First-principles data

compound; space group; case; functional; remark; result; experimental value
ordered Al0.25Ga0.75Se; #5; -; hybrid DFT (HSE06); -; lowest zone-centre optic mode frequency (negative when imaginary) -100.1 cm-1; -
NiSi2; #225; -; DFT (r2SCAN); -; "imaginary part of the interband dielectric function at 0.5 eV 41; imaginary part of the interband dielectric function at 0.75 eV 28; imaginary part of the interband dielectric function at 1 eV 14; imaginary part of the interband dielectric function at 1.25 eV 10; imaginary part of the interband dielectric function at 1.5 eV 8.4; imaginary part of the interband dielectric function at 2 eV 12"; -
LaFe5; #191; -; DFT (r2SCAN); -; bulk modulus 102 GPa; -
wolframite-type MgWO4; P2/c; C on O's site, site 4g at 0.28 0.39 0.06; hybrid DFT (HSE06); further charges may be stable; "trap level Et − Ev (-/2-) 3.31 eV; trap depth Ec − Et (-/2-) 1.54 eV"; -
BaSi2O5; Pnma; -; DFT (r2SCAN); -; "mean Ba on-site force constant 88 N/m; mean Si on-site force constant 772 N/m; mean O on-site force constant 345 N/m"; -
RhIn; P63/mmc; -; rSCAN; -; volume 19 Å3/atom; RhIn (Pm-3m): volume = 16.32 Å³/atom (diffraction)
CaEuFeSbO6; #6; 151Eu Mössbauer spectroscopy; DFT (r2SCAN); -; site-averaged isomer shift δIS (rel. to EuF3) -7.7 mm/s; -
HfTaC; #156; -; DFT (r2SCAN); -; "density of states at the Fermi energy including spin-orbit interaction 0.80 per eV per atom; SOC-corrected cohesive energy 7.73 eV atom⁻¹"; -
BaPd2GaSn; P4/nmm; -; DFT (r2SCAN); -; formation enthalpy -0.7 eV atom⁻¹; -
Cu2Ti0.5La0.5In; Fm-3m; random alloy; DFT (r2SCAN); -; "ΔE_mix 31.3 meV per atom; alloy interaction parameter 0.501 eV per shared site; crystal density 7.91 g/cm^3; relative volume of mixing ΔV_mix/V_Vegard 1.4 %"; -
ZnAl2Te4; #111; -; hybrid DFT (HSE06); -; calculated band gap 2.3 eV; -
In4AlP4Sb; #44; -; DFT-PBEsol; -; formation enthalpy -0.2 eV atom⁻¹; -
Ca2RuPt3Ge4; #115; -; DFT (r2SCAN); -; electronic DOS at the Fermi energy 0.38 per eV per atom; -
ScMgCu; P-62m; -; DFT (r2SCAN); -; "second-order elastic constant C11 97.8 GPa; second-order elastic constant C12 55.7 GPa; second-order elastic constant C13 66.3 GPa; second-order elastic constant C33 83.1 GPa; second-order elastic constant C44 49.9 GPa"; -
LaGdO3; #62; -; r2SCAN+U ΔSCF, scaled to measurement; -; estimated lowest 4f→5d absorption energy of Ce³⁺ 3.69 eV; -
CdInSbTe; #160; -; r2SCAN+rVV10; -; "average Bader volume per Cd atom 25.4 Å3; average Bader volume per In atom 27.0 Å3; average Bader volume per Sb atom 41.9 Å3; average Bader volume per Te atom 44.5 Å3"; -
SrIr2Zn2; #139; -; DFT (r2SCAN); -; "real part ε1 of the complex permittivity for 633 nm light 10; imaginary permittivity ε″ at 633 nm 31"; -
PrOI (001)/NiF2 (100); -; -; r2SCAN+rVV10; -; "work of separation 0.174 J/m2; smallest cross-interface atomic separation 3.17 Å; interfacial dipole -0.192 eV"; -
LaY3; P63/mmc; -; DFT (r2SCAN); -; "ρλ along the worst axis 33.4 ×10⁻¹⁶ Ω m²; transport spin polarisation 1 %"; -
RbYbBr3; #62; -; r2SCAN+rVV10; -; "formation energy relative to the convex hull 9 meV per atom; cohesive energy 3.64 eV atom⁻¹; crystal density 4.87 g/cm^3; formation energy with SOC -2.108 eV atom⁻¹"; -
RbAgGa2Br8; #147; -; r2SCAN+rVV10; -; "formation energy relative to the convex hull 0.0 meV per atom; cohesive energy 2.90 eV atom⁻¹; crystal density 4.34 g/cm^3"; -
Sm3ReO7; Amm2; -; r2SCAN shifted to the HSE06 gap; -; "n∞ 2.18; ion-clamped dielectric constant 4.74; refractive index at 589 nm 2.11; Δn(λ → ∞) 0.076; birefringence at 589 nm 0.549; energy at which direct absorption first reaches 1 per micrometre 1.89 eV"; -
BaFe2O4; #36; -; r2SCAN+U; -; "mean coefficient of linear thermal expansion at 100 K 6.0 10⁻⁶/K; mean coefficient of linear thermal expansion at 200 K 8.3 10⁻⁶/K; mean coefficient of linear thermal expansion at 300 K 9.4 10⁻⁶/K; mean coefficient of linear thermal expansion at 400 K 10.1 10⁻⁶/K; mean coefficient of linear thermal expansion at 500 K 10.4 10⁻⁶/K; mean coefficient of linear thermal expansion at 700 K 10.7 10⁻⁶/K"; -
K2CuV2O6(O2); #7; -; r2SCAN+U; -; bulk modulus 31 GPa; -